Ti4VN5 (space group C2/m) / DFT (r2SCAN) / average volume per atom: 9.4 Å3/atom
Ca8Cd7As6Se6 (space group Pm, no. 6) / r2SCAN+rVV10 / average volume per atom: 25.1 Å3/atom
FrLiHgS2 (space group I-4m2, no. 119) / TPSS / average volume per atom: 26.8 Å3/atom
Hf5ZrB3N2 (space group P1, no. 1) / DFT (PBEsol) / average volume per atom: 13.9 Å3/atom
SeICl (space group P1, no. 1) / HSE06+D3(BJ) / average volume per atom: 34.0 Å3/atom
Ti4CoPd (space group Cmmm, no. 65) / DFT (PBEsol) / average volume per atom: 14.7 Å3/atom
cubic rubidium borohydride (space group F-43m, no. 216), geometry: r2SCAN / AFQMC (remark: in a supercell of 24 atoms, carried to the infinite crystal by the RPA) / average volume per atom: 13.4 Å3/atom
MgAg2SiS4 (space group I-42m, no. 121), external pressure of 4 GPa / DFT (r2SCAN) / average volume per atom: 20.5 Å3/atom
Fe2O5 (space group C2/m) / DFT (r2SCAN) (remark: not the ground state; doubtful) / average volume per atom: 10.3 Å3/atom
PtSn4-type IrSn4, (010) in-plane biaxial strain of -2.4% / DFT (r2SCAN) / average volume per atom: 22.6 Å3/atom [lab value: unstrained IrSn4 (I41/acd): volume 22.66 Å³/atom (diffraction)]
CaMgPd2Cu4Au2Bi2 (space group Cm) / DFT (r2SCAN) / average volume per atom: 17.7 Å3/atom
NdBN2 (space group R-3c, no. 167) / DFT (r2SCAN) / average volume per atom: 12.3 Å3/atom
CaInF6 (space group Fm-3m, no. 225) / DFT (r2SCAN) / average volume per atom: 20.1 Å3/atom
BeCd3Te4 (space group I-42m, no. 121) / DFT (LDA) / average volume per atom: 29.7 Å3/atom
HgBe4STe4 (space group R3m, no. 160) / DFT (PBEsol) / average volume per atom: 22.6 Å3/atom
ZrTiB4 (space group P6/mmm) / r2SCAN+rVV10 / average volume per atom: 9.4 Å3/atom
IrNi3Cu3Al (space group R3m, no. 160) / PET-OMat-S (machine-learned potential) / average volume per atom: 12.0 Å3/atom
Pb2SeTe (space group R-3m), +3% biaxial strain in the (0001) plane / CHGNet 0.3.0 (machine-learned potential) / average volume per atom: 32.9 Å3/atom
SrFe2Si2 (space group Fddd, no. 70) / DFT (r2SCAN) / average volume per atom: 18.0 Å3/atom
C6H2CdN2O4 (space group P2_1/c, no. 14) / r2SCAN+rVV10 / average volume per atom: 10.7 Å3/atom [lab value: volume 11.25 Å³/atom (298 K, diffraction)]
La3Rh2Sb3 (space group R-3m, no. 166) / DFT (r2SCAN) / average volume per atom: 27.6 Å3/atom
CaAuZn2 (space group R3m, no. 160) / hybrid DFT (HSE06) / average volume per atom: 22.0 Å3/atom
Na6TlCl8 (space group Fm-3m) / r2SCAN+rVV10 / average volume per atom: 23.4 Å3/atom
Sc2InN3 (space group I4/mmm), +1.5% biaxial strain in the (001) plane / DFT (LDA) / average volume per atom: 11.6 Å3/atom